Computed values

tetragonal SrPtZnSi2 (I-4m2, tetragonal) by r²SCAN → optical dielectric constant (real part, 633 nm) 5.3, imaginary relative permittivity (2nk) at 633 nm 9.5
monoclinic ordered GaSe0.75S0.25 (C2/m, monoclinic), nanosheet, 3-layer slab by r²SCAN+rVV10 → cleavage energy 0.26 J/m²
trigonal RbCdSbBr6 (P312, trigonal) by r²SCAN+rVV10 → effective hole mass parallel to the ab plane 13 m_0, c-axis hole effective mass 6.5 m_0
cubic ZnSe2(100)/tetragonal CdZnTe2(001) [zincblende (100)] stack by r²SCAN+rVV10 with HSE06 band edges → valence band step from CdZnTe2 to ZnSe2 -0.24 eV, conduction band step from CdZnTe2 to ZnSe2 -0.12 eV
rhombohedral ScInF6 (R-3, rhombohedral) by r²SCAN → effective hole mass parallel to the ab plane 10 m_0, c-axis hole effective mass 6.8 m_0
C7H5N (Pc) by r²SCAN+rVV10 → cell volume per atom 10.1 Å³ per atom; vs lab value: volume 10.72 Å³/atom (135 K, diffraction)
TiIrP (F-43m) by PET-OMAD-S (machine-learned potential) → frequency of the lowest Γ-point optical mode (negative values denote imaginary frequencies) 237.9 cm-1, Tr(κ_L)/3 at 300 K 20.02 W/m·K, κ_l,avg (300 K, no isotope scattering) 20.53 W/m·K
tetragonal Ti2Ru4Ni2B (I4/mmm, tetragonal) by BEEF-vdW → DOS near E_F (about ±0.2 eV) 0.608 states/eV per atom
Li2TlCl3 (Immm), (010) surface, 5.1 Å film by HSE06 → surface EA 2.12 eV
monoclinic Ba2Sn2Sb2As (C2/m, monoclinic) by r²SCAN+rVV10 → D(E_F) with spin-orbit interaction 0.29 per eV per atom
rocksalt barium sulfide (Fm-3m, cubic), Li at an interstitial site, growth conditions giving the lowest defect formation energy by r²SCAN+rVV10 with HSE06 band edges → defect formation energy E^f for a mid-gap Fermi level -0.68 eV
Ca4LuO(BO3)3 (Cm) by r²SCAN → shortest B–O bond length 1.37 Å, shortest Lu–O bond length 2.19 Å, shortest Ca–O bond length 2.30 Å
monoclinic KFe4HC13O13 (Cc, monoclinic) by r²SCAN+rVV10 → band gap pressure coefficient 16.0 meV/GPa, calculated hydrostatic deformation potential of the gap (dE_g/dlnV) -0.25 eV, calculated hydrostatic deformation potential of the lowest direct gap (dE/d ln V) -0.28 eV, modulus of hydrostatic compression 15.9 GPa
rhombohedral CuInF6 (R-3, rhombohedral), at 600 kelvin by r²SCAN → frequency below which phonons contribute 50% of κ_L 51 cm-1, frequency below which phonons contribute 90% of κ_L 150 cm-1
triclinic C12H12Cl4N2Pd (P-1, triclinic) by r²SCAN+rVV10 → electric field gradient V_zz at N 1.95 ×10²¹ V/m², quadrupole asymmetry parameter for nitrogen 0.42, magnitude of e²qQ/h at the N site 0.964 MHz, highest nuclear quadrupole resonance frequency of nitrogen 0.825 MHz
cubic LaAg4In (F-43m, cubic) by r²SCAN → electric field gradient V_zz at La 0.00 ×10²¹ V/m², electric field gradient V_zz at Ag -9.26 ×10²¹ V/m², quadrupole asymmetry parameter for silver 0.00, electric field gradient V_zz at In 0.00 ×10²¹ V/m²